Computed values

Cu3PS4 (Pmn21) | r²SCAN | isotropic average of the static dielectric tensor 10.0 | mean energy ⟨ħω⟩ of the polar phonon modes 43 meV | mean phonon energy 28 meV
Ca2GeO4 (Pnma) | r²SCAN | isotropic average of the static dielectric tensor 7.8 | mean energy ⟨ħω⟩ of the polar phonon modes 66 meV | mean phonon energy 44 meV
β-ZnP2 (P21/c) | r²SCAN | isotropic average of the static dielectric tensor 10.1 | mean energy ⟨ħω⟩ of the polar phonon modes 30 meV | mean phonon energy 33 meV; vs experiment: static permittivity = 10.1 (along b)
IrAsP (P21/c) | r²SCAN | isotropic average of the static dielectric tensor 22.0 | mean energy ⟨ħω⟩ of the polar phonon modes 37 meV | mean phonon energy 32 meV